Computed values

Task: estimate the r2SCAN with spin–orbit coupling result for Hf3CoNi2 in P4/mmm.
Answer: spin-only magnetisation 0.10 T

Task: estimate the r2SCAN+rVV10 result for C4H4Li2O6 in Cc.
Answer: avg. Bader charge (Li) 0.91 e, avg. Bader charge (H) 0.36 e, avg. Bader charge (C) 1.13 e and avg. Bader charge (O) -1.30 e

Q: What does r2SCAN+rVV10 give for trigonal HfTe2(0001) grown on fcc Cu(111), lattice match 2?
A: The interfacial work of separation is 1.05 J/m^2, the shortest distance across the interface is 2.54 Å and the work function difference (HfTe2 minus Cu) is -0.191 eV.

Experimentally, SrCO3 (Pnma) has a volume of 12.84 Å³/atom (diffraction).
Task: estimate the SCAN result for SrCO3 in R3m.
Answer: average volume per atom 12.7 A^3/atom

Task: estimate the DFT (r2SCAN) result for CaPd5C3 in P3.
Answer: volumetric mass density 7.97 g/cm³, ΔE vs. competing phases 67 meV atom⁻¹, E_coh 5.23 eV/atom and Fermi-level density of states 0.76 per eV per atom

Q: What does DFT (r2SCAN) give for Zn2WO4 in C2/c?
A: The spin-orbit-corrected cohesive energy E_coh is 4.88 eV/atom.

Task: estimate the r2SCANh result for KBaCeTaO6 in F-43m.
Answer: theoretical electronic band gap 3.40 eV

Q: What does DFT (r2SCAN) give for a Zr3TiZn8(0001) slab in R3m (terminated by 3 Zn, with Zr, Zn and Zr beneath and, on the other side, Zr-terminated, with Zn beneath)?
A: The mean surface excess energy per unit area is 1.69 J/m^2 and the mean tensile surface stress averaged over in-plane directions is 1.6 N/m.

Task: estimate the DFT (r2SCAN) result for an oxygen–zirconium divacancy in HfZrO4 in Pc (ordered alloy structure) (remark: v_O–v_Zr(-6) may not be converged; v_Zr can rearrange into a lower defect).
Answer: binding energy of the complex ((V_O-V_Zr)′′′′′′ from V_O′′ + V_Zr′′′′, positive = bound) -0.44 eV

Q: What does r2SCAN+rVV10 give for Cs2TcBr5F in I4mm?
A: The magnetic moment is 0.00 μ_B/atom.

Q: What does DFT (r2SCAN) give for Cu3Ag in I4/mmm?
A: The Cu-3d N(EF) per eV per Cu atom is 0.091 and the Ag-4d N(EF) per eV per Ag atom is 0.056.

Task: estimate the r2SCAN+rVV10 result for Ti(0001) bonded to Sr-terminated orthorhombic perovskite-structured SrHfO3(010) (remark: this method failed a lab check: a work of adhesion's change between two substrates).
Answer: interfacial work of separation 1.82 J/m^2, work of adhesion (capped at twice the metal surface energy) 1.82 J/m^2 and Young's contact angle 104 degrees

Q: What does DFT (r2SCAN) give for TiGa2 in Cmmm?
A: The stiffness matrix element C44 is 77.5 GPa, the stiffness matrix element C55 is 88.7 GPa and the stiffness matrix element C66 is 74.4 GPa.

Q: What does r2SCAN+rVV10 give for anti-ThCr2Si2-type Gd2BiO2(103) grown on tetragonal SrS2(112)?
A: The shortest distance across the interface is 2.47 Å and the interface dipole barrier is 0.00 eV.

Task: estimate the mBEEF result for Co2NiAl in P4/mmm (-2% strain applied along the [110] axis).
Answer: average volume per atom 11.0 A^3/atom

Q: What does DFT (r2SCAN) give for CaGa4O7 in Pmn21?
A: The centroid of the Ca-projected phonon DOS is 153 cm⁻¹, the centroid of the Ga-projected phonon DOS is 251 cm⁻¹ and the centroid of the O-projected phonon DOS is 465 cm⁻¹.